Ta3Ru8Al3Sn2 in Pm-3m was studied in r2SCAN, where its compression modulus equals 247 GPa. Co3Si in P63/mmc was studied in r2SCAN, where its compression modulus equals 216 GPa. Within r2SCAN, against HSE06's band edges, Co at the Al position in In2AlP3 in I-4m2 is found to have a donor ionization energy of 1.96 eV, an acceptor charge transition level referenced to the VBM of 0.53 eV and a depth of the defect's deepest level from the nearer band edge of 0.53 eV. Cd3Be3S2Se4 in P3m1 was studied in r2SCAN, where its CBM effective mass equals 0.21 mₑ. Y6AsP2S3 in C2/m was studied in r2SCAN, where its formation energy from the elements equals -2.12 eV/atom. Te vacancy in Zn2TeSe in I-42d was studied in r2SCAN+rVV10 with HSE06 band edges, where its (0/2+) transition level above the valence band equals 1.00 eV, its (0/2+) transition level below the conduction band equals 1.28 eV, its (2-/0) transition level above the valence band equals 1.69 eV and its (2-/0) transition level below the conduction band equals 0.59 eV. rhombohedral Y2Fe17 in R-3m was studied in r2SCAN, where its total magnetic moment per atom equals 2.26 μ_B/atom. Measurements on it find a saturation moment per atom of 1.737 μB (10 K, neutron powder diffraction). Within r2SCAN, Ra2RuF8 in C2/m is found to have a computed smallest valence-to-conduction band separation at the same k-point of 0.95 eV and a computed band gap in the presence of spin-orbit coupling of 0.89 eV. Within r2SCAN, CaNi2Zn3 in P6/mmm is found to have a compression modulus of 98 GPa. Within r2SCAN with HSE06 band edges, Ni at the Co position in silver cobaltite in P63/mmc is found to have a ZPL position for electron capture by a center of charge +1 of 1.49 eV, a structural relaxation energy after a defect of charge +1 captures an electron of 0.21 eV, a ⟨ħω⟩ (e⁻ capture, initial q = +1) of 62 meV, a Huang–Rhys factor (lower bound) for electron capture in the +1 charge state of 3.3, a classical barrier for nonradiative electron capture in the +1 charge state of 2.00 eV and an Eem (radiative e⁻ capture, initial charge +1) of 1.28 eV. Al4SiO4 in Cmc21 was studied in r2SCANh, where its computed minimum direct band gap equals 3.903 eV and its median energy of optical excitations equals 6.848 eV. Pd3Pt3Ge2 in Pmmm was studied in r2SCAN, where its EFG Vzz (Ge) equals -0.14 ×10²¹ V/m², its absolute value of the nuclear quadrupole coupling constant of germanium equals 0.661 MHz and its maximum germanium nuclear quadrupole resonance (NQR) frequency equals 0.109 MHz. K2Mg3AcF12 in R-3m was studied in HSE06, where its highest F on-site moment magnitude within atom-centered spheres equals 0.16 μB. P-type transport in InAl2P3 in Cc was studied in HSE06 with spin–orbit coupling, where its peak τ-scaled power factor σS²/τ at 300 K equals 18 ×10¹⁰ W/(m K² s), its peak τ-scaled power factor σS²/τ at 600 K equals 51 ×10¹⁰ W/(m K² s) and its peak τ-scaled power factor σS²/τ at 900 K equals 81 ×10¹⁰ W/(m K² s). cadmium niobate in Ima2 was studied in HSE06, where its computed VBM–CBM gap equals 3.56 eV. Within r2SCAN+rVV10, Ir2S2BrCl in Pmm2 is found to have a formation energy from the elements of -0.52 eV/atom.